| Formula | Space group | System | Method | Remark | Result | measured |
|---|---|---|---|---|---|---|
| LaCoNiGe₂ | I-4m2, No. 119 | - | r²SCAN | - | electrons per atom (filled shells, Ni 3d) 8.9; band centre from the Fermi level (filled shells, Ni 3d) -2.05 eV; electrons per atom (filled shells, Ge 4s) 1.4; band centre from the Fermi level (filled shells, Ge 4s) -9.02 eV; electrons per atom (filled shells, Ge 4p) 3.1; band centre from the Fermi level (filled shells, Ge 4p) -3.17 eV | - |
| AgPb2Br5 | C2/c | - | r2SCAN+rVV10 | - | energy above hull 0.0 meV/atom; cohesive energy 3.00 eV/atom; density 6.62 g/cm³; formation energy with spin-orbit coupling -0.825 eV/atom | - |
| YNi₂Cu₃ | P6/mmm, No. 191 | - | r²SCAN | - | width of hyperbolic range 0.00 eV; mean interband ε2 from 800 to 2500 nm 50 | - |
| Ti₃AlC₂ | P6₃/mmc, No. 194 | Ir at infinite dilution | r²SCAN | it replaces Al | heat of solution at saturation 1.58 eV; change of volume -2.7 Å³ per solute atom | - |
| amorphous Sb20Te66Se14 | - | - | r2SCAN+rVV10 | a learned potential made the glass | harmonic heat capacity (500 K) 0.207 J/(g K); harmonic heat capacity (600 K) 0.207 J/(g K) | - |
| α'-Sr₂SiO₄ | Pnma, No. 62 | (010)-oriented surface, O termination above Sr₂SiO₂, from the bulk band edges | r²SCAN | - | surface ionization energy 5.68 eV | - |
| Zr₃TiN₄ | Pm-3m, No. 221 | (110)-oriented surface, a half-occupied layer of Zr₂N₂ termination above ZrTiN₂ | r²SCAN | - | surface energy 2.13 J/m² | - |
| Au₃ScO₆ | P-1, No. 2 | temperature: 600 K | r²SCAN | - | lattice thermal conductivity 4.6 W/(m K); isotopically pure lattice thermal conductivity 4.6 W/(m K); lattice thermal conductivity in 100 nm grains 3.7 W/(m K); lattice thermal diffusivity 1.6 mm²/s; isochoric heat capacity 2.83 MJ/(m³ K); heat capacity weighted anharmonic linewidth percent of frequency 3.5 | - |
| KV5Te8 | C2/m | - | r2SCAN+rVV10 | - | magnetic moment 0.71 μB per atom | - |
| YAuTe2 | Cm | - | r2SCAN+rVV10 | - | nearest neighbours (Au–Te) 2.70 Å; nearest neighbours (Y–Te) 3.00 Å; nearest neighbours (Y–Au) 3.02 Å | - |
| Ti₃VNi₂ | Pmma, No. 51 | - | r²SCAN | metallic, and in good metals electrons carry most of the heat | bulk over shear modulus 4.03; longitudinal sound speed 5.63 km/s; transverse sound speed 2.43 km/s; mean sound speed 2.75 km/s; Debye temperature 339 K; minimum lattice thermal conductivity 1.0 W/(m K) | - |
| In₄GaN₅ | Immm, No. 71 | - | HSE | - | calculated smallest direct gap 1.054 eV | Ga0.2In0.8N (alloy, P63mc): band gap = 0.98 eV (film, 10 K, photoluminescence) |
| CdO | P42/mnm | - | r2SCAN shifted to the HSE06 gap | - | refractive index at 589 nm (across c) 2.15; refractive index at 589 nm (along c) 2.08 | CdO (NaCl type, Fm-3m): refractive index = 2.49 (average over various wavelengths); CdO (rock salt): refractive index = 2.49 |
| Fe₂P₂N₃Br₃ | P1, No. 1 | - | r²SCAN | doubtful | hole mass (harmonic mean over directions) 2.131 m_e | - |
| Na₅InO₄ | C2/m, No. 12 | - | GAM | - | electron effective mass 0.34 electron masses | - |
| PdAs₂(100)/Cu₂WS₄(001) junction | - | - | r2SCAN+rVV10 | - | shortest distance across 2.72 Å; interface dipole 0.24 eV | - |
| Rh₂AuGa₂ | P4/mbm, No. 127 | - | r²SCAN | metallic, and in good metals electrons carry most of the heat | bulk over shear modulus 3.86; longitudinal sound speed 4.48 km/s; transverse sound speed 1.97 km/s; mean sound speed 2.22 km/s; Debye temperature 269 K; minimum lattice thermal conductivity 0.78 W/(m K) | - |
| Na4SnSe4 | P-421c | - | r²SCAN | - | lattice constant a 8.160 Å; lattice constant c 7.282 Å; density 3.607 g/cm³; mean distance to the nearest neighbour 2.708 Å; shortest distance between two atoms 2.542 Å | a = 8.167 Å (single crystal, 296 K, single-crystal X-ray diffraction); Na4SnSe4 (tetragonal): density = 3.607 g/cm³ (single crystal, calculated from X-ray cell) |
| SrZnOS | Pnma, No. 62 | - | r²SCAN | - | bulk modulus 66 GPa | - |
| Y₂CuO₂ | I4/mmm, No. 139 | - | HSE | - | calculated band gap 0.00 eV | - |
| B2 ZrCo | - | - | MS2 | - | formation energy -0.40 eV per atom | formation enthalpy = -71.6 kJ/mol (298 K, direct synthesis calorimetry) |
| LiH₂At | Cmcm, No. 63 | - | r2SCAN+rVV10 | - | quadrupole coupling size (H) 0.223 MHz; highest NQR line (H) 0.168 MHz; field gradient Vzz (At) -6.92 ×10²¹ V/m²; field gradient's asymmetry (At) 0.20 | - |
| monoclinic Cu2SiS3 | Cc | - | HSE | - | calculated band gap 2.46 eV | band gap = 2.56 eV (powder) |
| GaSi₂ | C2/c, No. 15 | - | r²SCAN | - | volume 20.2 Å³ per atom | - |